Simulation summary

| formula | symmetry | case | observed | functional | remark | result |
|---|---|---|---|---|---|---|
| α-ThSi2-type LaGe2 | I41/amd | - | - | GGA-PBEsol | - | formation energy -0.7 eV per atom |
| K2Cu2Te5 | Cmcm | - | - | r²SCAN+rVV10 | - | calculated band gap with spin-orbit coupling 0.00 eV |
| CoVO4 | C2/m | - | - | r²SCAN+U | - | energy above hull 38 meV/atom; density 4.54 g/cm³ |
| Sc2RhGa8 | Cmmm | substitutional tantalum on the scandium site, 1 in 6 | - | GGA-PBEsol | - | substitution energy 1.9 eV |
| TiCu4Zn5 | P4/mmm | - | - | r2SCAN meta-GGA | - | states at the Fermi level per eV per atom of its element (Ti 3d) 0.97; states at the Fermi level per eV per atom of its element (Cu 3d) 0.070; states at the Fermi level per eV per atom of its element (Zn 3d) 0.009 |
| Mg2HgCdS4 | I-42m | electrons | - | HSE06 + spin-orbit coupling | - | Seebeck coefficient at 300 K (doping 1e+18 per cm³) -301 μV/K; Seebeck coefficient at 300 K (doping 1e+19 per cm³) -126 μV/K; Seebeck coefficient at 300 K (doping 1e+20 per cm³) -33 μV/K |
| C16H12CdN6S4 | P21/c | - | - | r²SCAN+rVV10 | - | bulk modulus 15 GPa |
| Ag2HgGeSe3S | Cm | holes | - | r²SCAN + spin-orbit coupling | The undoped crystal's own electrons and holes change the coefficient by 10 μV/K or more up to 10¹⁹ per cm³ at 600 K and up to 10²⁰ at 900 K, and the second set's often at heavier doping and lower temperature too. Those values, of which some even have their sign reversed, hang on the gap, and on giving electrons and holes the same relaxation time. r2SCAN usually makes a gap too narrow. HSE06 gives these bands a gap of 0.82 eV | Seebeck coefficient at 900 K (doping 1e+18 per cm³) -123 μV/K; Seebeck coefficient at 900 K (doping 1e+19 per cm³) 56 μV/K; Seebeck coefficient at 900 K (doping 1e+20 per cm³) 317 μV/K; Seebeck coefficient at 900 K (doping 1e+21 per cm³) 162 μV/K |
| BaAg2SnS4 | I222 | - | optical gap 1.77 eV (at room temperature, by diffuse reflectance, on a polycrystalline sample) | an optimally tuned hybrid with spin-orbit coupling | - | calculated band gap 1.8 eV |
| MgNi4Cu | F-43m | - | - | r2SCAN meta-GGA | - | nearest neighbours (Ni–Ni) 2.33 Å; nearest neighbours (Mg–Ni) 2.74 Å; nearest neighbours (Ni–Cu) 2.74 Å |
| Ga6AlAs4Sb3 | Cm | substitutional bismuth on the antimony site (site 3 of 3), 1 in 9 | - | r2SCAN meta-GGA | - | lattice constant a 7.206 Å; lattice constant b 4.161 Å; lattice constant c 23.92 Å; mean distance from the doped site to its 4 nearest neighbours 2.667 Å; change in volume per atom 0.504 % |
| face-centered cubic Au(111) deposited on orthorhombic TlAgTe(001) | - | - | - | r²SCAN+rVV10 with HSE06 band edges | this method failed a lab check: a barrier's change between two metals on one substrate | electron barrier 0.374 eV; hole barrier 0.505 eV |
| La2CuGe | P21/m | - | - | r2SCAN meta-GGA | - | formation energy -0.6 eV per atom |
| C16H12CdN10O6 | P-1 | - | - | r²SCAN+rVV10 | - | distance to the next valence band 0.07 eV |
| MgNH | P6/m | substitutional oxygen on the nitrogen site, site 6j at 0.14 0.63 0 | - | r²SCAN with HSE06 band edges | - | transition level above valence band (+1/-1) 2.85 eV; transition level below conduction band (+1/-1) 0.66 eV |
| LiNiIrO4 | Imma | - | - | r²SCAN+U | - | magnetic moment 0.0 μB per atom |